## delta-TaN (Fm-3m), compare: structure
LDA results
V_LDA: 10.28 Å3/atom
LDA formation energy: -1.260 eV per atom
measured: TaN (P6/mmm): volume 11.28 Å³/atom (diffraction); TaN (hexagonal): formation enthalpy -252.5 kJ/mol

## Ge1 Hf1 Si1 (Cmcm), compare: mixture
LDA results
V_LDA: 16.26 Å3/atom
LDA formation energy: -0.619 eV per atom

## Be2 Pt1 (Fddd), compare: mixture
LDA results
V_LDA: 10.02 Å3/atom
LDA formation energy: -0.655 eV per atom

## Ca1 K2 Se5 Y2 (R3m), compare: mixture
LDA results
V_LDA: 26.64 Å3/atom
LDA formation energy: -1.835 eV per atom

## K1 Ni4 Sb2 (R-3m), compare: mixture
LDA results
V_LDA: 17.94 Å3/atom
LDA formation energy: -0.261 eV per atom

## As4 Ba2 La3 (R-3m), compare: mixture
LDA results
V_LDA: 33.74 Å3/atom
LDA formation energy: -1.307 eV per atom

## F1 H1 O1 Zn1 (P3m1), compare: structure
LDA results
V_LDA: 9.03 Å3/atom
LDA formation energy: -1.837 eV per atom
measured: F1 H1 O1 Zn1 (Pnma): volume 9.38 Å³/atom (diffraction)